crystal	symmetry	system	experiment	theory	remark	result
ScMoO4	#12	-	-	a learned potential, harmonic, on a structure that the potential relaxed and DFT didn't	-	MLIP-predicted lowest ω_opt(Γ) (< 0 if imaginary) 55 1/cm; highest zone-centre mode wavenumber from an ML force field neglecting LO/TO splitting 850 1/cm; lowest cell-doubling zone-boundary phonon frequency (MLIP, imaginary modes shown as negative) 26 1/cm; imaginary soft-mode frequency from an ML potential (most negative value, 0 if none) 0 1/cm; highest phonon frequency from a machine-learned interatomic potential 892 1/cm; average vibrational frequency calculated with a machine-learned force field 390 1/cm
V2FeP3	R-3c	-	-	r2SCAN	-	total magnetic moment per atom 0.0 μB per atom
Si4H9Cl5	#1	-	-	r2SCAN+D4	-	cell volume per atom 19 A^3/atom
NbVF6	#225	-	-	r2SCAN	-	mass density 3.30 g/cm3; energy relative to competing phases 10 meV/atom; cohesive energy 5.24 eV atom⁻¹
La3AgSiS7	#173	-	-	HSE06	-	computed smallest direct band-gap energy Eg,dir 2.93 eV; mass density 4.68 g/cm3; energy relative to competing phases -30 meV/atom
rutile SnO2	P42/mnm	at 6 GPa	SnO2 (P42/mnm): band gap = 3.5 eV (n-type electrode)	HSE06	-	computed band gap 3.0 eV
Ti2CF2	#166	-	-	r2SCAN+rVV10	-	formation energy -2.3 eV atom⁻¹
Hf3CoCu2Al3	P-62m	-	-	r2SCAN	-	shear elastic modulus 79 GPa; Young's modulus 201 GPa
TlAgHgO2	C2/c	no spin	-	r2SCAN+rVV10	-	formation energy -0.5 eV atom⁻¹
CuCd	#123	-	-	PBEsol	-	wavenumber of the lowest-lying optical phonon at the Brillouin zone centre (negative if imaginary) 164.0 1/cm
Zn2NBr	-	nanosheet, biaxial in-plane strain ε = +1%	-	LDA	-	computed band gap 1.0 eV
La2Cd	#139	-	-	r2SCAN	-	cell volume per atom 33 A^3/atom
rock-salt ScN	-	-	ScN (Fm-3m): highest zone-centre phonon = 340.7 cm⁻¹ (film, spectroscopic ellipsometry)	WC	without LO-TO splitting	highest Γ-point phonon frequency 312 1/cm
La2SF4	#166	(0001)-oriented surface	-	r2SCAN	-	surface energy 0.7 J/m^2
Rb2NiMnCl6	#123	double counting: following, kelvin: 600	-	PBEsol+DMFT at 600 K, paramagnetic	-	DMFT-calculated electronic gap of the paramagnet 4.1 eV; largest screened local moment along one axis from paramagnetic DMFT 4.8 μB; max. local √⟨m_z²⟩ (DMFT) 4.84 μB
YGaN2	#115	-	-	LDA	-	reciprocal of the direction-averaged inverse hole effective mass 1.389 m0